Tables give the first ionization energy of promethium (Pm) as 5.58 eV.

For aluminum (Al), the first ionization energy is 5.99 eV.

Lead (Pb)'s first ionization energy is 7.42 eV.

The first ionization energy of tin (Sn) is 7.34 eV.

Thulium (Tm) has a first ionization energy of 6.18 eV.

The first ionization energy of the palladium (Pd) atom is 8.34 eV.

What is the first ionization energy of dysprosium (Dy)? It is 5.94 eV.

What is the first ionization energy of niobium (Nb)? It is 6.76 eV.

Germanium (Ge)'s first ionization energy is 7.90 eV.

The first ionization energy of the nitrogen (N) atom is 14.53 eV.